First-principles data

crystal & space group & system & theory & remark & result & experiment \\
\hline
Sr$_5$Zn$_2$Bi & I4/mcm & - & r2SCAN & - & site-resolved magnetic moment (Bi) 0.03 μ_B & - \\
Ti3VC2 & Imma & - & r2SCAN & - & elastic constant C$_{44}$ 88.5 GPa; elastic constant C$_{55}$ 117 GPa; elastic constant C$_{66}$ 112 GPa & - \\
ordered Ta$_{1.5}$Nb$_{0.5}$Fe & P4/mmm & - & r2SCAN & - & reflectance at 450 nm 54 %; reflectance at 550 nm 54 %; reflectance at 633 nm 59 %; reflectance at 650 nm 60 % & - \\
PdSiSe$_3$ & C2/m & electrons in the conduction band & r2SCAN with spin–orbit coupling & The undoped crystal's own electrons and holes change the coefficient by 10 μV/K or more up to 10¹⁸ per cm³ at 900 K, and the second set's often at heavier doping and lower temperature too. Those values hang on the gap, and on giving electrons and holes the same relaxation time. r2SCAN usually makes a gap too narrow & Seebeck coefficient (1e+18 cm⁻³ doping, 900 K) -630 μV K⁻¹; Seebeck coefficient (1e+19 cm⁻³ doping, 900 K) -456 μV K⁻¹; Seebeck coefficient (1e+20 cm⁻³ doping, 900 K) -267 μV K⁻¹; Seebeck coefficient (1e+21 cm⁻³ doping, 900 K) -117 μV K⁻¹ & - \\
Mo$_2$Ru$_4$CuAl & R-3m & v$_{\mathrm{Mo}}$[0], vs. pure elements, 32 atoms/cell & r2SCAN & - & E$_{form}$ 3.29 eV & - \\
monoclinic HfO$_2$ & - & Mg$_{\mathrm{Hf}}$-Sr$_{\mathrm{Hf}}$ associate & r2SCAN & the host may rearrange around Mg_Hf–Sr_Hf(+1); a lower state of Mg_Hf–Sr_Hf(+1) may be missing; the host may rearrange around Mg_Hf–Sr_Hf(0) & (+1/0) charge transition level above the VBM 0.06 eV & - \\
Li$_2$VF$_4$ & Imma & - & r2SCAN+U shifted to the HSE06 gap & - & refractive index n along [100] at λ = 589 nm 1.45; n$_b$(589 nm) 1.51; n (E ∥ c, λ = 589 nm) 1.47 & - \\
CdIn$_2$O$_4$ & P-42m & - & PBEsol & - & E$_f$ -1.21 eV/atom & - \\
SrIn$_5$ & Cmmm & - & r2SCAN & metallic, and in good metals electrons carry most of the heat & ratio of bulk modulus to shear modulus 3.19; longitudinal elastic wave velocity (v$_l$) 2.86 km/s; v$_t$ 1.34 km/s; average sound velocity 1.51 km/s; Debye temperature 149 K; minimal lattice thermal conductivity (k$_{min}$) 0.34 W/(m K) & - \\
wurtzite ZnTe & P6$_3$mc & at 300 kelvin & r2SCAN+rVV10 & - & lattice thermal conductivity 17 W/(m K); κ$_{lat}$ without phonon-isotope scattering 18 W/(m K); κ$_L$ at 100 nm grain size 6.2 W/(m K); lattice contribution to the thermal diffusivity 12 mm²/s; volumetric heat capacity at constant volume 1.42 MJ/(m³ K); heat-capacity-weighted anharmonic linewidth-to-frequency ratio in percent 1.0 & ZnTe (F-43m): thermal conductivity = 18 W/(m K) (300 K) \\
K5Pb2S5 & C2/m & - & r2SCAN+rVV10 & - & reflectance at 450 nm 17 %; reflectance at 550 nm 21 %; reflectance at 633 nm 19 %; reflectance at 650 nm 18 % & - \\
L-LiTa$_3$O$_8$ & - & at 600 kelvin & r2SCAN & - & ω at 50% κ$_{ph}$ accumulation 45 1/cm; ω at 90% κ$_{ph}$ accumulation 133 1/cm & - \\
Cd$_2$(SeO$_3$)F$_2$ & Pnma & - & r2SCAN & - & computed minimum direct band gap 4.02 eV & - \\
K$_2$PbInBr$_5$ & Cmc2$_1$ & - & r2SCAN+rVV10 & - & computed minimum direct band gap 2.64 eV; computed electronic band gap E$_g$ with SOC included 2.03 eV & - \\
TmCu2Ge2 & I4/mmm & - & r2SCAN & - & electronic density of states at the Fermi level N(E$_F$) 0.19 per eV per atom & - \\
CsRbEu$_2$Bi$_2$ & P4mm & - & r2SCAN+rVV10 & - & m$_n$* parallel to the (001) plane 0.63 m₀; c-axis electron effective mass 0.50 m₀ & - \\
ZrAuIn & P6$_3$mc & - & r2SCAN & - & E$_f$ -0.54 eV/atom & - \\
Zr3Ru2Rh & P4/mmm & - & r2SCAN & - & elastic constant C$_{11}$ 305 GPa; elastic constant C$_{12}$ 124 GPa; elastic constant C$_{13}$ 135 GPa; elastic constant C$_{33}$ 285 GPa; elastic constant C$_{44}$ 59.0 GPa; elastic constant C$_{66}$ 59.8 GPa & - \\
BaRhCoAs$_2$ & I-4m2 & - & PBEsol+DMFT & - & maximum dynamically screened moment of a d shell in the paramagnetic state 0.358 μ_B; max. instantaneous d moment 1.481 μ_B; quasiparticle mass enhancement 1.320 & - \\
R-3m PdCoO2(01-15) on P4/nmm ZrSiSe(001) & - & - & r2SCAN+rVV10 & - & work of separation per unit area 1.47 J/m2; shortest distance across the interface 2.33 Å; contact potential V$_c$ -0.61 eV & - \\
Co2CuPtTi2Si6 & Pm & - & r2SCAN & doubtful: the cell's symmetry or starting geometry may have kept it from a lower structure & E$_f$ -0.25 eV/atom & - \\
C$_{12}$H$_{10}$N$_2$NiO$_4$ & C2/c & - & r2SCAN+rVV10 & - & shortest H–C distance 1.08 Å; shortest C–O distance 1.25 Å; shortest N–C distance 1.34 Å; shortest Ni–O distance 2.04 Å & - \\
A15 Cr$_3$Ir & - & Cr/Ir site exchange, charge: 0 & r2SCAN & - & formation energy of a pair of neighbouring anti-site defects 0.94 eV & - \\
SrCe$_2$Cu$_4$Ge$_4$ & Immm & - & r2SCAN+rVV10 & - & density 7.01 g/cm^3; decomposition energy (negative if stable) 24 meV atom⁻¹; E$_{coh}$ per atom 4.51 eV/atom; electronic DOS g(E$_F$) 0.50 per eV per atom & - \\
hexagonal MgB$_2$ & - & - & r2SCAN & - & cell volume per atom 9.6 Å³/atom & volume = 9.68 Å³/atom (diffraction) \\
NaCa4F10 & C2/m & - & r2SCAN shifted to the HSE06 gap & - & long-wavelength index of refraction 1.57; electronic part of the relative permittivity (ε$_{el}$) 2.46; optical constant n at 589 nm 1.68; Δn(λ → ∞) 0.374; Δn at 589 nm 0.625; absorption threshold for vertical transitions at α = 1 μm⁻¹ 2.89 eV & - \\
Ti$_5$RhCo$_4$ & P4/mmm & - & PBEsol & without LO-TO splitting & maximum zone-center phonon frequency (no LO-TO splitting) 296 1/cm & - \\
PdAu$_5$Zn$_4$ & P4/mmm & - & r2SCAN & - & DOS(E$_F$) (with SOC) 0.28 per eV per atom & - \\
NiGaF$_5$ & Immm & in the ZnGaF$_5$ lattice & PBEsol+DMFT & - & maximum dynamically screened moment of a d shell in the paramagnetic state 1.947 μ_B; max. instantaneous d moment 1.960 μ_B & - \\
Fm-3m CaF2(110) on Fddd Sc2S3(001) & - & - & r2SCAN+rVV10 with HSE06 band edges & - & barrier height for holes going from CaF$_2$ to Sc$_2$S$_3$ -5.60 eV; barrier height for electrons going from Sc$_2$S$_3$ to CaF$_2$ 1.96 eV & - \\
HfZrNi$_4$Ga$_2$ & P-6m2 & - & r2SCAN & - & 5d-projected local density of states at the Fermi level per eV per hafnium atom 0.69; 4d-projected local density of states at the Fermi level per eV per zirconium atom 0.79; 3d-projected local density of states at the Fermi level per eV per nickel atom 0.39; 4s-projected local density of states at the Fermi level per eV per gallium atom 0.022; 4p-projected local density of states at the Fermi level per eV per gallium atom 0.56 & - \\
ThI2Cl2 & C2/m & - & r2SCAN+rVV10 & - & thorium 6d occupation number per atom 2.1; thorium 5f occupation number per atom 0.6; DOS-weighted average of E − E$_{VBM}$ over occupied Th 5f states -1.63 eV; iodine 5p occupation number per atom 5.2; DOS-weighted average of E − E$_{VBM}$ over occupied I 5p states -0.92 eV; chlorine 3p occupation number per atom 5.3 & - \\